DFT results

Rb2Li14Pb3O14 in Immm, electrons / r2SCAN with spin–orbit coupling / Seebeck coefficient at 900 K (doping 1e+18 per cm³): -574 μV/K / Seebeck coefficient at 900 K (doping 1e+19 per cm³): -377 μV/K / Seebeck coefficient at 900 K (doping 1e+20 per cm³): -191 μV/K / Seebeck coefficient at 900 K (doping 1e+21 per cm³): -54 μV/K
C15 TaV2 in Fd-3m / PBEsol+SOC / density of states within about 0.2 eV of the Fermi level: 1.362 states/eV per atom
a-N-Si (42.9 at.% Si, balance N), sulfur incorporated on the silicon site (S_Si) / HSE06 (remark: this method missed its lab check in oxides; a learned potential made the glass) / standard deviation over sites of the vertical level above valence band (charge +1 to 0): 0.55 eV / standard deviation over sites of the vertical level above valence band (charge -1 to 0): 0.18 eV
Cu2ZnSiSeS3 in Cm, temperature: 300, mass of: Si, mass: 72.6 / Boltzmann equation in r2SCAN, with Si's mass set to 72.6 / mean lattice thermal conductivity at 300 K by the Boltzmann equation in r2SCAN, with one element's mass changed: 7.12 W/(m K) / lattice thermal conductivity in its best direction at 300 K by the Boltzmann equation in r2SCAN, with one element's mass changed: 7.86 W/(m K) / lattice thermal conductivity in its worst direction at 300 K by the Boltzmann equation in r2SCAN, with one element's mass changed: 6.60 W/(m K) / ratio of the best direction's lattice thermal conductivity to the worst's at 300 K by the Boltzmann equation in r2SCAN, with one element's mass changed: 1.19 / mean lattice thermal conductivity with one isotope of each element at 300 K by the Boltzmann equation in r2SCAN, with one element's mass changed: 7.19 W/(m K) / mean width of the phonons, as a share of their frequency, at 300 K by the Boltzmann equation in r2SCAN, with one element's mass changed: 2.45 %
PbHg3Te4 in P-43m / GGA-PBEsol / bulk modulus: 37 GPa
a-Ga13Sb47Te40 / r2SCAN with HSE06's shift (remark: a learned potential made the glass; this method failed a lab check: Tauc gap, between like materials) / calculated Tauc gap: 0.400 eV
ZrPtS3Se in Pm / LDA / calculated band gap: 0.59 eV
BaInO6I in P312 / GAM / lowest optical phonon at the zone centre (negative if imaginary): 91.43 cm⁻¹ / mean electronic relative permittivity: 3.349 / long-wavelength refractive index (mean over directions): 1.830 / birefringence (extraordinary less ordinary index): -0.128
Ca2H2(CN2) in P-3m1 / r2SCAN shifted to the HSE06 gap / refractive index at long wavelengths: 1.83 / electronic permittivity: 3.36 / refractive index at 589 nm: 1.88 / birefringence at long wavelengths: 0.356 / birefringence at 589 nm: 0.388 / Abbe number: 26
Ti3VRu8Ge4 in Pm-3m, double counting: fixed, bands: r2scan, kelvin: 600 / r2SCAN+DMFT at 600 K with a fixed double counting / magnetic ions' share of the states at the poorer edge of the gap by DMFT, taken as 0 if there is no gap or a wide band sets it: 0.00 %
Fe11O12 in P-1 / r2SCAN+U / energy of a vacancy of O in a face: 3.17 eV
Sr2Sc2O5 in C2/m / HSE06 / calculated band gap: 5.26 eV
Fe5Al3 in Im-3m / r²SCAN / energy of formation: -0.13 eV per atom
apatite-type NaSr3Gd(PO4)3F / r2SCAN and HSE06 / strongest infrared line: 1037 cm-1 / strongest infrared line's intensity: 2525 km/mol / total infrared intensity: 11868 km/mol / highest polar longitudinal frequency: 1136 cm-1
Sr2PdGa3Sn4 in P-4m2 / r²SCAN / states at Fermi level with spin-orbit coupling: 0.40 per eV per atom
CoTa2O6 in P42/mnm, (110) surface, ending in 2 O over O / r2SCAN+U / moment within spheres of topmost atoms (Co): 2.56 μB
MgCdZn2Te4 in I-42m / r2SCAN with spin–orbit coupling / undoped conductivity over relaxation time (900 K): 0.00021 ×10¹⁸ per Ω m s
Ag2VSe4 in P-42m / r2SCAN+rVV10 / mean interband ε2 from 800 to 2500 nm: 1.9
Sr2Rh4ZnAs3 in P-4m2 / r²SCAN / electrons per atom (filled shells, Rh 4d): 8.5 / band centre from the Fermi level (filled shells, Rh 4d): -2.66 eV / electrons per atom (filled shells, Zn 3d): 10 / band centre from the Fermi level (filled shells, Zn 3d): -7.44 eV / electrons per atom (filled shells, As 4s): 1.6 / band centre from the Fermi level (filled shells, As 4s): -11.90 eV
CsLiY2Te4 in Cmcm / r2SCAN+rVV10 / field gradient Vzz (Cs): -2.52 ×10²¹ V/m² / field gradient's asymmetry (Cs): 0.62 / quadrupole coupling size (Cs): 0.209 MHz / highest NQR line (Cs): 0.043 MHz / field gradient Vzz (Li): -0.054 ×10²¹ V/m² / field gradient's asymmetry (Li): 0.56
cobalt distannide (CoSn2) in Fm-3m, (001) biaxial strain, ε = +1% / r2SCAN+rVV10+SOC / volume: 19.3 Å³ per atom [experiment: unstrained CoSn2 (I4/mcm): volume = 18.42 Å³/atom (diffraction)]
TiFeRuSi in F-43m / r²SCAN (remark: signs depend on the cell's orientation) / piezoelectric stress coefficient (e14): 0.02 C/m²
CuInSiS4 in I-4, tin incorporated on the indium sublattice (Sn_In) / r2SCAN with HSE06 band edges / transition level above valence band (+1/0): 1.59 eV / transition level below conduction band (+1/0): 1.13 eV / transition level above valence band (0/-1): 1.89 eV / transition level below conduction band (0/-1): 0.83 eV
Ir4Si5 in P21/m, (001) facet, a half layer of Si termination above Si and Ir / r²SCAN / work function: 4.69 eV
MnV2TeO7 in P-1 / r2SCAN+U and HSE06 / static permittivity: 10.2
CsCrGe2Cl8 in P-3 / r2SCAN+U+rVV10 shifted to the HSE06 gap / refractive index at 589 nm (across c): 2.06 / refractive index at 589 nm (along c): 1.99
Mn2Fe3Sn(PO4)6 in P1 / r2SCAN+U / log moment slope with log volume: 0.17 / hydrostatic bulk modulus: 128 GPa
CaCoGe3 in Pm-3n, (211) surface, no spin / r²SCAN / surface energy: 1.04 J/m²
Li3InSe2Cl2 in P-4m2, Li vacancy / r2SCAN+rVV10, against HSE06's band edges / defect's acceptor level, above the valence-band top: 1.01 eV / defect's deepest level, from the nearer band edge: 1.01 eV
In2Se3(10-10)/RbLaO2(0001) / r2SCAN+rVV10 / work of separation: 0.630 J/m² / shortest distance across: 1.97 Å / interface dipole: 3.17 eV
Na2BiMoF8 in P2/m / r2SCAN+U / field gradient Vzz (Na): 1.02 ×10²¹ V/m² / field gradient's asymmetry (Na): 0.04 / quadrupole coupling size (Na): 2.55 MHz / highest NQR line (Na): 1.28 MHz / field gradient Vzz (Bi): 20.1 ×10²¹ V/m² / field gradient's asymmetry (Bi): 0.18
Nb5N6 in P63/mcm, dilute magnesium incorporated on the niobium sublattice (Mg_Nb) / r²SCAN (remark: with a chemical potential of -1.92 eV for the replaced atom) / heat of solution from its element: -2.63 eV